Computed values

compound, space group, method, result, measured
CsHgSe3Y, Cmcm, HSE, calculated lowest direct bandgap 2.33 eV, "band gap = 2.54 eV (orthorhombic, single crystal, (001) face, measured on (001) crystal face)"
Al5As3S3, Pmm2, HSE, calculated lowest direct bandgap 2.30 eV; calculated Eg^SOC 2.29 eV, -
AgCrS4Ti, P2/m, HSE, calculated lowest direct bandgap 1.00 eV, -
disilver dimolybdate (Ag2Mo2O7), P-1, r2SCAN0, calculated lowest direct bandgap 4.39 eV, smallest direct gap = 2.71 eV (diffuse reflectance)
Ga2O7Si2, P2_1/c, HSE, calculated lowest direct bandgap 5.86 eV; calculated Eg^SOC 5.83 eV, -
O8Sn3Sr2, P6_3mc, HSE, calculated lowest direct bandgap 3.75 eV, -
disodium tin trioxide (Na2SnO3), C2/c, HSE, calculated lowest direct bandgap 4.43 eV; calculated Eg^SOC 4.39 eV; calculated lowest direct energy gap with spin–orbit effects 4.43 eV, "band gap = 4.2 eV (powder, diffuse reflectance at room temperature)"
Br6IrNaRb, P312, r2SCAN+rVV10, calculated lowest direct bandgap 0.16 eV, -
BaMo2O16P4, P2_1/c, HSE, calculated lowest direct bandgap 3.40 eV, -
NaBrF6, R-3, HSE, calculated lowest direct bandgap 5.36 eV; calculated Eg^SOC 5.18 eV; calculated lowest direct energy gap with spin–orbit effects 5.19 eV, -
C10H10N4O2, C2/c, HSE, calculated lowest direct bandgap 3.78 eV; calculated Eg^SOC 3.75 eV, -
C2H8Br3CdN, P2_1/c, r2SCAN+rVV10, calculated lowest direct bandgap 4.01 eV, -